Computed values

## rhombohedral calcium palladium oxide (Ca4PdO6) in R-3c, no. 167, (11-20) face, outermost layer Ca2O2, subsurface Ca
r2SCAN meta-GGA results
computed energy gap at the surface: 2.13 eV

## Y2S3 in C2/c
r2SCAN+rVV10 results
computed min. direct gap: 2.14 eV
observed: Y2S3 (monoclinic, P21/m): band gap 2.58 eV

## monoclinic cadmium zinc selenide (CdZnSe2) in Cm, no. 8
r2SCAN meta-GGA results
remark: signs depend on the cell's orientation
nonlinear optical coefficient d11: 28.9 pm/V
nonlinear optical coefficient d32: -22.8 pm/V
nonlinear optical coefficient d13: -17.8 pm/V
nonlinear optical coefficient d33: 15.6 pm/V
nonlinear optical coefficient d31: 12.0 pm/V
nonlinear optical coefficient d12: -11.3 pm/V

## cubic YCu4In intermetallic in F-43m, no. 216
r2SCAN meta-GGA results
remark: metallic, and in good metals electrons carry most of the heat
K/G: 2.02
vl: 4.83 km s⁻¹
transverse sound velocity: 2.64 km s⁻¹
average elastic wave velocity vm: 2.94 km s⁻¹
T_Debye: 352 K
κL,min: 0.91 W m-1 K-1
observed: Debye temperature 330 K (calorimetric, relaxation calorimetry)

## Ca2MnO3 in I4/mmm
HSE06 hybrid DFT results
computed band-gap energy: 3.9 eV

## Pd6SnBi2 in I4mm
r2SCAN meta-GGA results
N(EF) with SOC: 0.36 per eV per atom

## monoclinic zirconium tantalum selenide (Zr3TaSe8) in C2/m, no. 12, two-dimensional structure, 2 layers
r2SCAN+D3(BJ)-ATM results
cleavage energy: 0.3 J m-2

## monoclinic strontium indium fluoride (SrInF5) in C2/c, no. 15
r2SCAN meta-GGA results
K/G: 2.88
vl: 4.95 km s⁻¹
transverse sound velocity: 2.41 km s⁻¹
average elastic wave velocity vm: 2.71 km s⁻¹
T_Debye: 309 K
κL,min: 0.80 W m-1 K-1

## tetragonal scandium platinum arsenide (Sc5Pt2As) in I4/mcm, no. 140
r2SCAN meta-GGA results
D(EF): 0.66 per eV per atom

## Rb2SrV3F12 in C2/m
r2SCAN+U shifted to the HSE06 gap results
n at 589 nm along the indicatrix axis 52° from the crystallographic c axis: 0.94
refractive index at 589 nm for light polarized along b: 1.32
refractive index n at 16° from [100] (λ = 589 nm): 1.52

## monoclinic Sr2InAl3 intermetallic in Cm, no. 8
r2SCAN meta-GGA results
average atomic basin volume of strontium from Bader analysis: 20.7 Å3
average atomic basin volume of indium from Bader analysis: 35.4 Å3
average atomic basin volume of aluminum from Bader analysis: 26.8 Å3

## CsPrS2 in R-3m, interstitial Cs
HSE06 hybrid DFT results
remark: 4f levels left out
(+1/0) defect level above the top of the valence band: 2.96 eV
(+1/0) defect level below the bottom of the conduction band: 0.04 eV

## 3R-CuInO2
r2SCAN+rVV10 results
E_f: -1.4 eV/atom

## tetragonal Ti2W8Mn5 intermetallic in P42/mnm, no. 136, double counting: fixed, bands: pbesol, kelvin: 600
PBEsol+DMFT at 600 K with a fixed double counting, paramagnetic results
DMFT gap in the paramagnetic phase: 0.0 eV
DFT+DMFT mass enhancement factor: 1.52
γ per formula unit (DMFT): 49.1 mJ/(mol K²)
maximum persistent local moment μ_loc (one Cartesian component, paramagnetic DMFT): 0.93 Bohr magnetons
largest equal-time local moment along one axis in DMFT: 2.24 Bohr magnetons

## tetragonal Ti8NiZn3 intermetallic in P4/mmm, no. 123
MS1 results
computed band-gap energy: 0.0 eV

## orthorhombic scandium copper sulfide (Sc2CuS) in Cmcm, no. 63
Boltzmann equation in r2SCAN results
Wigner coherence term as a fraction of the total lattice thermal conductivity at 300 K (r2SCAN, Boltzmann transport): 2.54 %
r2SCAN BTE mode-averaged phonon linewidth normalized by frequency at 300 K: 1.02 %

## hexagonal lithium niobium oxide (LiNbO2) in P63/mmc, no. 194, temperature: 300, grain: 20
r2SCAN meta-GGA results
highest principal lattice thermal conductivity (LTC) at 300 K from an r2SCAN phonon BTE calculation: 27.50 W m-1 K-1
average LTC at 300 K excluding isotope scattering, from r2SCAN Boltzmann transport calculations: 20.42 W m-1 K-1
four-phonon scattering rate of heat-carrying phonons normalized to their total rate at 300 K (Boltzmann equation, r2SCAN functional): 16.4 %
phonon MFP at 50% of cumulative κL at 300 K from the Boltzmann transport equation with r2SCAN: 21.6 nm
aa component of the lattice thermal conductivity tensor at 300 K (BTE with r2SCAN force constants): 27.50 W m-1 K-1
κph(300 K) parallel to b from the Peierls–Boltzmann equation at the r²SCAN level: 27.50 W m-1 K-1

## tetragonal SrZnAsF in P4/nmm, no. 129, conduction electrons
HSE06+SOC results
Seebeck coefficient at 900 K and a carrier concentration of 1e+18 cm⁻³: -519 uV/K
Seebeck coefficient at 900 K and a carrier concentration of 1e+19 cm⁻³: -323 uV/K
Seebeck coefficient at 900 K and a carrier concentration of 1e+20 cm⁻³: -145 uV/K

## monoclinic strontium calcium yttrium sulfide (SrCaY2S4) in P2/m, no. 10
r2SCAN meta-GGA results
daylight transmission at 10 nm thickness: 89 %
spectral width of the indefinite-permittivity range: 0.00 eV
mean interband ε″ (800–2500 nm): 3.3

## tetragonal barium palladium phosphide (BaPd2P2) in P4/mmm, no. 123
r2SCAN meta-GGA results
ħω_p,a: 4.9 eV
Drude plasma energy ħω_p in the c direction: 3.5 eV

## Fe6TlSn in P4/mmm, spins alternating (100) planes
BEEF-vdW results
electronic DOS in a window of about ±0.2 eV centered on the Fermi energy: 1.218 states/eV per atom
near-EF spin polarization: 0.00 %
maximum site-projected spin moment: 2.591 Bohr magnetons

## theta-Al2O3 in C2/m, C on O's site, site 4i at 0.5 0 0.76, in the growth that favours it most
r2SCAN with HSE06 band edges results
remark: further charges may be stable
E_f(q = +4, EF = E_VBM): -2.51 eV
E_f(q = +3, EF = E_VBM): -1.57 eV
E_f(q = +1, EF = E_VBM): 1.70 eV
E_f(q = 0, EF = E_VBM): 3.96 eV
E_f(q = -1, EF = E_VBM): 7.81 eV

## Y2FeGa8 in P4/mmm
r2SCAN+SOC results
magnetocrystalline anisotropy constant: -0.21 MJ/m³
E_MAE: -0.26 meV per magnetic atom

## monoclinic sodium titanium vanadium selenide (Na3Ti2VSe6) in C2/m, no. 12
r2SCAN shifted to the HSE06 gap results
zero-frequency electronic refractive index: 3.07
ε_inf: 9.44
n(589 nm): 1.80
optical birefringence (λ → ∞): 0.835
double refraction for 589 nm light: 1.083
direct optical absorption onset E_onset at 1 μm⁻¹: 1.09 eV